Calculated properties

cubic BN, under 4 GPa; GW (G0W0 from PBEsol); computed band-gap energy: 6.07 eV; vs expt.: BN (cubic (zincblende), F-43m) at ambient pressure: band gap 6.0 eV (indirect)
rock-salt KBr (Fm-3m); LDA; atomic volume: 32.3 Å³ per atom; vs expt.: volume 35.69 Å³/atom (diffraction)
BaAlPbH (barium aluminum lead hydride) (P3m1); HSE; computed band-gap energy: 0.78 eV
Ge2Si (I41/amd), +3% biaxial strain in the (001) plane; GFN1-xTB (tight binding); strain-induced change in total energy: 13.56 meV atom⁻¹; mean in-plane stress (negative in compression): 2.960 GPa
AsNa3S4 (Pmn21); r²SCAN; static εr: 5.5
B2GeIr5Zn2 (P4/mbm); a learned potential, quasi-harmonic to first order, on a structure that the potential relaxed and DFT didn't; thermal expansion coefficient along the c axis at room temperature from a machine-learned potential: 9.0 ppm/°C
TlInO2 (thallium indium oxide) (Ima2); r2SCAN+rVV10; G: 20 GPa; modulus of elasticity in tension: 52 GPa
TlNbS2 (thallium niobium sulfide) (P-6m2); r2SCAN+rVV10, from the optical spectrum; Drude plasma frequency: 1.95 eV
Ca2BrCl3 (P21); r2SCAN+rVV10; total magnetic moment per atom: 0.00 μB per atom
Sr2GaNbO6 (I4/m); r²SCAN; atomic volume: 12.3 Å³ per atom
B2 AgLi, +1% biaxial strain parallel to (110); GGA-PBEsol; lowest zone-center optical phonon frequency (negative if imaginary): 323.7 cm^-1; electron-phonon coupling parameter: 0.415; electron mean free path at room temperature: 13.92 nm
galena (PbS) (Fm-3m); GGA-PBEsol; computed minimum direct band gap: 0.199 eV; vs expt.: smallest direct gap 0.41 eV (rocksalt, 300 K)
SrLa3Te2 (strontium lanthanum telluride) (I4mm); GGA-PBE; ρ_calc: 6.33 g/cc; E_hull (compound itself excluded from the hull): 111 meV atom⁻¹; E_coh per atom: 4.19 eV per atom; electronic density of states at the Fermi level N(EF): 0.95 per eV per atom
strontiofluorite (F2Sr); HSE06+D3(BJ); computed band-gap energy: 9.14 eV
CrSCl (Pbcm); r2SCAN+rVV10; ΔEf: -1.22 eV per atom
intermetallic AgAl (R-3m); GGA-PBEsol; N(E) within ~0.2 eV of EF: 0.279 states/eV per atom; arithmetic mean of the Voigt and Reuss shear moduli: 39.99 GPa; modulus of elasticity (Hill average): 106.3 GPa; single-crystal elastic constant C11: 148.9 GPa; single-crystal elastic constant C12: 79.19 GPa; single-crystal elastic constant C13: 72.92 GPa
MgHf4C3 (magnesium hafnium carbide) (R-3m); r²SCAN; ΔEf: -0.84 eV per atom
Ba4Mn3N6 (Pbcn), double counting: following, kelvin: 600; PBEsol+DMFT at 600 K, paramagnetic; DMFT bandgap Eg in the PM phase: 0.0 eV; largest PM-state long-lived site magnetic moment along one axis calculated with DMFT: 3.8 μB; highest DMFT-calculated instantaneous local moment along the quantization axis: 3.97 μB
intermetallic Na4AgAuBi2 (P-6m2); r2SCAN+rVV10; ΔEf: -0.34 eV per atom
Mn3Co6Ge2As (P-3m1); r²SCAN; ρ_calc: 8.84 g/cc; E_hull (compound itself excluded from the hull): 12 meV atom⁻¹; E_coh per atom: 4.31 eV per atom; electronic density of states at the Fermi level N(EF): 0.25 per eV per atom
Cs2SiCl4 (Cm); r²SCAN; ΔEf: -1.66 eV per atom
Br2CsF (P4/mmm); optB86b-vdW; atomic volume: 32.6 Å³ per atom
CuI, sheet, two layers, turned 180°, I over a hollow; PET-MAD-S 1.6+D3(BJ) (machine-learned potential); interlayer binding energy of the bilayer: 0.295 J m⁻²
N2Nd4S3 (C2/m); GGA-PBE; atomic volume: 24.1 Å³ per atom